First-principles data

BaCdGaGe2 in I-4m2 was studied in PET-MAD-S 1.6 (machine-learned potential) (remark: doubtful: it relaxed to a cell whose proportions differ from the given one's by over 8%), where its volume per atom equals 24.3 A^3/atom.

Ca2MgSi2O7 in P-421m was studied in r2SCANh, where its volume per atom equals 12.6 A^3/atom. As measured, it has a volume of 12.81 Å³/atom (diffraction).

2H-YCuO2 in P63/mmc (-0.5% biaxial strain in the (0001) plane) was studied in MACE-MPA-0 (machine-learned potential), where its volume per atom equals 15.8 A^3/atom.

NaLiIrF6 in P-31c was studied in r2SCAN meta-GGA, where its volume per atom equals 12.6 A^3/atom.

Hf3Ir2Zn in P4/mmm was studied in r2SCAN meta-GGA, where its volume per atom equals 17.5 A^3/atom.

Within r2SCAN meta-GGA, CuNpTiS4 in Imma is found to have a volume per atom of 20.7 A^3/atom.

A random solid solution of Ba0.625Sr0.375Gd2O4 in Pnma was studied in r2SCAN meta-GGA, where its volume per atom equals 15.8 A^3/atom.

Ag12Hg6Ge5RuS24 in P1 was studied in r2SCANh, where its volume per atom equals 23.1 A^3/atom.

Within r2SCAN meta-GGA, AlRhO4 in I4_1md is found to have a volume per atom of 9.7 A^3/atom.

TiTaMnNi in F-43m (ε_biax = +0.5% in the (001) plane) was studied in r2SCAN meta-GGA, where its volume per atom equals 13.7 A^3/atom.

Within r2SCAN+rVV10, Ag2CdSiS4 in Pc is found to have a volume per atom of 21.9 A^3/atom.

Within DFT (PBEsol), NaSr2AcTe2Se2 in P2/m is found to have a volume per atom of 32.6 A^3/atom.